Calculated properties

## ZnAlAsSe (R3m), (11-20) surface
HSE06, as a correction to r2SCAN+rVV10 results
surface ionisation energy calculated with HSE06: 5.94 eV
HSE06 electron affinity of the most stable surface: 3.38 eV

## Sb2Se3 (Pnma), (100) surface
HSE06, as a correction to r2SCAN+rVV10 results
surface ionisation energy calculated with HSE06: 5.26 eV
HSE06 electron affinity of the most stable surface: 3.91 eV
experiment: surface ionisation energy 5.13 eV (orthorhombic, Pbnm setting, (100) face, XPS valence band edge and secondary electron cut-off); Sb2Se3 (Pnma): surface electron affinity 4.15 eV

## monoclinic ordered Sn$_{0.25}$Ge$_{0.75}$Se (No. 6), (100)-oriented surface, against: TiO2
HSE06, as a correction to r2SCAN+rVV10 results
remark: from the mean of two unlike faces
surface ionisation energy calculated with HSE06: 4.95 eV
depth of the HSE06 conduction band minimum below the vacuum level: 3.77 eV